First-principles data

As measured, RbCl (Fm-3m) has a linear thermal expansion coefficient of 35.9 10⁻⁶/K (298 K), a Grüneisen parameter of 1.609 (rock salt, 295 K), a heat capacity of 52.4 J/(mol K) (298.15 K, evaluated compilation) and a standard entropy of 95.9 J/(mol K) (B1, 298.15 K). We ran GGA-PBEsol on rock-salt rubidium chloride (RbCl) and found that its isotropically averaged linear thermal expansion coefficient (TEC) at 300 K is 37.95 ×10⁻⁶ K⁻¹, its Grüneisen coefficient at a temperature of 300 K is 1.620, its heat capacity at constant pressure (300 K) is 51.72 J/(mol K) and its S_298.15 is 95.30 J/(mol K).
We ran GGA-PBEsol on digallium pentatelluride (Ga2Te5) (I4/m, No. 87) and found that its isotropically averaged linear thermal expansion coefficient (TEC) at 300 K is 12.69 ×10⁻⁶ K⁻¹, its α⊥c(300 K) is 12.75 ×10⁻⁶ K⁻¹, its CTE ∥ c at 300 K is 12.57 ×10⁻⁶ K⁻¹, its Grüneisen coefficient at a temperature of 300 K is 0.636, its heat capacity at constant pressure (300 K) is 170.59 J/(mol K) and its S_298.15 is 310.73 J/(mol K).
When ZrH2 (I4/mmm) is measured, the linear thermal expansion coefficient is 9.3 10⁻⁶/K (polycrystal, 297 to 573 K, X-ray diffraction), the heat capacity is 31 J/(mol K) (single crystal, 298 K) and the standard entropy is 35 J/(mol K) (single crystal, 298 K). We ran GGA-PBEsol on epsilon-zirconium dihydride (ZrH2) (I4/mmm, No. 139) and found that its isotropically averaged linear thermal expansion coefficient (TEC) at 300 K is 5.485 ×10⁻⁶ K⁻¹, its Grüneisen coefficient at a temperature of 300 K is 1.246, its heat capacity at constant pressure (300 K) is 29.658 J/(mol K) and its S_298.15 is 33.54 J/(mol K).
When CsI (CsCl type, Pm-3m) at ambient pressure is measured, the linear thermal expansion coefficient is 48.6 10⁻⁶/K and the heat capacity is 52.8 J/(mol K). When CsI (Pm-3m) at ambient pressure is measured, the Grüneisen parameter is 2.01 and the standard entropy is 123.1 J/(mol K) (298 K). We ran PET-OMAD-S (machine-learned potential) on CsCl-type cesium iodide (CsI) (P = 0.5 GPa) and found that its isotropically averaged linear thermal expansion coefficient (TEC) at 300 K is 33.91 ×10⁻⁶ K⁻¹, its Grüneisen coefficient at a temperature of 300 K is 1.598, its heat capacity at constant pressure (300 K) is 52.02 J/(mol K) and its S_298.15 is 120.24 J/(mol K).